DFT results

BeSiN2 (beryllium silicon nitride) (space group P3m1) by r2SCAN -> average volume per atom 7.5 Å^3/atom; vs experimental value: BeSiN2 (Pna21): volume = 8.36 Å³/atom (diffraction)
La5Au2Bi (space group I4/mcm) by r2SCAN -> average volume per atom 31.6 Å^3/atom
RbRaVS4 (space group P21/m) by r2SCAN+rVV10 -> energy above the ground-state hull 0.0 meV/atom, energy of cohesion 4.42 eV/atom, mass density 3.99 g/cm3, formation energy with SOC -1.595 eV/atom
Tl10Hg3Cl16 (space group I4/m) by r2SCAN+rVV10 -> E_f -1.11 eV/atom
Heusler Rh2CuSn (space group Fm-3m) by PBEsol -> N(E) within ~0.4 eV of E_F 0.474 states/eV per atom
Bi2MgSe4 (space group R-3m), electron carriers by r2SCAN with spin–orbit coupling (remark: The undoped crystal's own electrons and holes change the coefficient by 10 μV/K or more up to 10¹⁸ per cm³ at 600 K and up to 10¹⁹ at 900 K, and the second set's often at heavier doping and lower temperature too. Those values hang on the gap, and on giving electrons and holes the same relaxation time. r2SCAN usually makes a gap too narrow. HSE06 gives these bands a gap of 0.51 eV) -> peak thermoelectric power factor per relaxation time at 300 K 2.5 ×10¹⁰ W/(m K² s), peak thermoelectric power factor per relaxation time at 600 K 8.0 ×10¹⁰ W/(m K² s), peak thermoelectric power factor per relaxation time at 900 K 15 ×10¹⁰ W/(m K² s)
LiAuF4 (lithium tetrafluoroaurate) (space group C2/c), Cl_F, 8f site, fractional coordinates 0.13, 0.34, 0.18 by r2SCAN with HSE06 band edges -> zero-phonon energy for electron capture at a centre of charge +1 3.25 eV, E_rel (e⁻ capture at q = +1) 0.79 eV, mean energy of the phonons coupled to electron capture by a center of charge +1 41 meV, lower bound to the Huang-Rhys S factor for electron capture at a centre in charge state +1 19.2, classical barrier for nonradiative electron capture in the +1 charge state 1.90 eV, E_em (radiative e⁻ capture, initial charge +1) 2.45 eV
Ba4GeSb (space group C2/c) by r2SCAN -> Ba 5p orbital occupancy per atom 6.0, centroid of the occupied Ba 5p PDOS (E_F = 0) -14.61 eV, Ge 4s orbital occupancy per atom 1.8, centroid of the occupied Ge 4s PDOS (E_F = 0) -7.54 eV, Ge 4p orbital occupancy per atom 4.2, centroid of the occupied Ge 4p PDOS (E_F = 0) -1.32 eV
Tl2PdI2Cl2 (space group Pmm2) by r2SCAN with spin–orbit coupling -> SOC-induced valence-band spin splitting 0.00 meV, VB spin-splitting coefficient α 0.08 eV Å, spin-splitting energy ΔE (CB) 16 meV, linear spin-splitting coefficient of the conduction band 0.14 eV Å
PbVO2H (space group P4/mmm) by HSE06 (remark: not the ground state) -> softest optical mode frequency at q = 0 (negative if unstable) -127.6 cm^-1
YOF (yttrium oxyfluoride) (space group Pnma), (1 0 1) surface, F termination above F, from the bulk band edges by r2SCAN -> surface ionization potential (IP) 7.13 eV
Pt5Zn (space group C2/m) by r2SCAN -> calculated bandgap energy 0.00 eV
UOBr (space group R-3m) by r2SCAN+rVV10 -> density of states at the Fermi level 0.048 per eV per atom
Pt3Pd (space group I4/mmm), under biaxial strain of -1.5% in the (001) plane by r2SCAN -> softest optical mode frequency at q = 0 (negative if unstable) 98.87 cm^-1
BaSrPt4 (space group F-43m) by r2SCAN -> lightness (L*) 84, CIELAB red-green coordinate a* -7, CIE b* 17, colour coordinate C* (CIELAB) 18
Ca2LaNbO6 (space group Pc), Ti_Nb by r2SCAN with HSE06 band edges -> number of unpaired electrons in the +1 charge state 0.00, number of unpaired electrons in the 0 charge state 1, number of unpaired electrons in the -1 charge state 0.00
AgTiO(PO4) (space group C2/c) by HSE06 -> calculated minimum direct energy gap 3.12 eV, bandgap calculated with spin–orbit coupling (SOC) 3.01 eV
CaB2TiO6 (space group R-3c) by HSE06 -> calculated direct gap E_g,dir 5.039 eV
Co2Ga3 (space group P-3m1) by r2SCAN with spin–orbit coupling -> spin magnetization 0.21 T
K in Rh at 900 K by r2SCAN -> GB segregation free energy -1.719 eV, segregation energy at the most favorable site -2.074 eV, change in crystal volume due to one solute atom 8.984 Å3
CaNi2Fe(PO4)3 (space group Imma) by HSE06 -> calculated minimum direct energy gap 3.42 eV
Rb2HgNiF6 (space group Fm-3m) by r2SCAN+U -> magnitude of the Ni spin magnetic moment with spin-orbit coupling 1.73 μ_B
Rb2K2V2O7 (space group C2/m) by r2SCAN -> modulus of the vanadium nuclear quadrupole coupling e²Qq/h 5.30 MHz, maximum vanadium nuclear quadrupole resonance (NQR) frequency 1.12 MHz
VCr14Fe (space group Cmmm) by r2SCAN with spin–orbit coupling -> orbital magnetic moment of vanadium with spins along c -0.017 μ_B, orbital moment μ_L of V for b-axis magnetisation -0.016 μ_B